Calculated properties

formula; space group; system; method; remark; result; observed
V-Cu-Ga compound V2Cu3Ga8; I-43d, no. 220; -; DFT (r2SCAN); -; calculated band gap Eg 0.0 eV; -
zinc-blende AlAs; F-43m, no. 216; -; PET-OMAD-S (machine-learned potential); -; V/N 23 Å³/atom; volume 22.67 Å³/atom (diffraction)
indium gallium antimonide In5GaSb6; C2/m, no. 12; +2.4% [010]/[001] shear strain; PET-OMat-S (machine-learned potential); -; "strain energy per atom 0.128 meV atom⁻¹; σ_shear 0.039 GPa"; -
Rb2Mn2O3(TeO3)2; R3m, no. 160; -; r2SCAN+U; -; density ρ 4.89 g/cm^3; -
Cs2Ni4As3P; P4mm, no. 99; -; DFT-PBE; -; "density ρ 5.48 g/cm^3; energy relative to competing phases 23 meV atom⁻¹; cohesive energy Ec 3.70 eV/atom; electronic DOS g(EF) 0.52 per eV per atom"; -
barium copper nitride Ba2CuN2; I4/mmm, no. 139; -; DFT-PBE; -; V/N 22 Å³/atom; -
rock-salt NaCl; Fm-3m; -; DFT-PBEsol; without LO-TO splitting; highest optical phonon frequency at Γ 169 cm-1; NaCl (Fm-3m): highest zone-centre phonon 164 cm⁻¹ (film, far-infrared transmission)
(POCl3)(Cl2); P21/m, no. 11; -; r2SCAN+D4; -; V/N 26 Å³/atom; -
zinc-blende GaAs; -; -; DFT-PBE; -; electron effective mass 0.03 mₑ; electron mass 0.067 m_e (bulk)
Pb2LaO3I (001) surface; Pmma, no. 51; -; r2SCAN+rVV10; -; "surface ionization potential (semilocal DFT) 4.49 eV; surface electron affinity Eea calculated with a semilocal XC functional 1.92 eV"; -
Ca-Pb compound CaPb3; Pm-3m, no. 221; -; DFT-PBE; -; lowest zone-center optical phonon frequency (negative if imaginary) 37.30 cm-1; -
InAl2P2As; I-4m2; +3% biaxial strain in the (001) plane; DFT-PBEsol; -; "cell parameter a 4.130 Å; lattice parameter c 16.46 Å; density ρ 3.616 g/cm^3; mean nearest-neighbor separation 2.447 Å; d_min(P–first shell) 2.413 Å; longest P bond length in the first coordination shell 2.550 Å"; -
VSbO4; P-421m, no. 113; -; r2SCAN+U; -; density ρ 5.94 g/cm^3; VSbO4 (P42/mnm): density 5980 kg/m³
rubidium thallium tantalum sulfide Rb2TlTaS4; Ama2, no. 40; -; r2SCAN+rVV10; -; total magnetic moment per atom 0.0 Bohr magnetons per atom; -
silver tantalum tungsten oxide AgTaWO6; Imm2, no. 44; -; DFT (r2SCAN); -; heat of formation -2.2 eV/atom; -
Ba3UO6; R-3; -; DFT (r2SCAN); -; "density ρ 6.13 g/cm^3; energy relative to competing phases 15 meV atom⁻¹; cohesive energy Ec 6.14 eV/atom"; -
RuPdBe2; Fm-3m; -; DFT-PBEsol; -; "ωln 23.4 meV; London penetration depth λL in the clean limit 31 nm; coherence length ξ of the defect-free superconductor 4651 nm; product λ⟨ω²⟩ of EPC constant and mean square phonon frequency 374 meV²"; -
sodium tin silicide NaSnSi; P4/nmm, no. 129; -; DFT (r2SCAN); -; "average DOS within approximately ±0.2 eV of the Fermi level 0.259 states/eV per atom; orientationally averaged unscreened plasma frequency 5.289 eV; in-plane Drude plasma frequency 6.449 eV; free-carrier plasma energy in the c direction 0.858 eV; mean ρ0 × λ over crystal directions 21.00 10⁻¹⁶ Ω m²; in-plane ρλ product 14.48 10⁻¹⁶ Ω m²"; -
SrPtSiN; P4/nmm, no. 129; -; DFT (r2SCAN); -; V/N 17 Å³/atom; -
Sr-Pb compound Sr2Pb; Fm-3m, no. 225; -; r2SCAN+rVV10; -; "shear modulus 17 GPa; Young modulus 41.9 GPa"; -
zinc nickel oxide Zn2Ni7O10; C2/m, no. 12; -; r2SCAN+U; -; heat of formation -1.2 eV/atom; -
PbSnS3; Pnma; -; r2SCAN+rVV10; -; "hole effective mass in the heaviest direction 2.17 mₑ; VB1–VB2 splitting at the VBM 0.37 eV; minimum interband spacing to the next-higher band over near-edge electron states 0.00 eV; closest approach in energy of the top valence band to the next lower band around the VBM 0.00 eV; splitting between the spin-up and spin-down conduction band minima 0.00 eV; magnitude of the exchange splitting of the valence band edge 0.00 eV"; -
zinc-blende InP; F-43m, no. 216; -; DFT-PBEsol; -; V/N 25 Å³/atom; volume 25.03 Å³/atom (diffraction)
Th2SbAsN2; P-4m2, no. 115; -; r2SCAN+rVV10; -; V/N 22 Å³/atom; -
hafnium zirconium oxide HfZrO4; I-4m2, no. 119; -; DFT-PBEsol; -; heat of formation -3.5 eV/atom; -
Mg-Zr-Hg compound Mg3ZrHg5; I4mm, no. 107; -; r2SCAN+rVV10; -; heat of formation -0.2 eV/atom; -
Sc-Pd-Ga compound ScPd2Ga; Fm-3m, no. 225; -; rev-vdW-DF2; -; V/N 16 Å³/atom; volume 15.97 Å³/atom (diffraction)
lithium aluminum chloride Li3AlCl6; R3, no. 146; -; r2SCAN+rVV10; -; V/N 19 Å³/atom; -
RbMgH3; Pm-3m; -; DFT (r2SCAN); -; total magnetic moment per atom 0.0 Bohr magnetons per atom; -
face-centered cubic Ir; -; under biaxial strain of -1.5% in the (001) plane; GFN1-xTB (tight binding); -; "strain energy per atom 8.315 meV atom⁻¹; mean in-plane stress σ∥ (positive = tensile) -6.213 GPa"; -
KSc2AsS2; P-3m1; -; DFT (r2SCAN); without LO-TO splitting; highest optical phonon frequency at Γ 348 cm-1; -
KPt2B2H; P4/mmm; -; DFT (r2SCAN); -; "density ρ 8.07 g/cm^3; cohesive energy Ec 4.78 eV/atom; electronic DOS g(EF) 0.04 per eV per atom"; -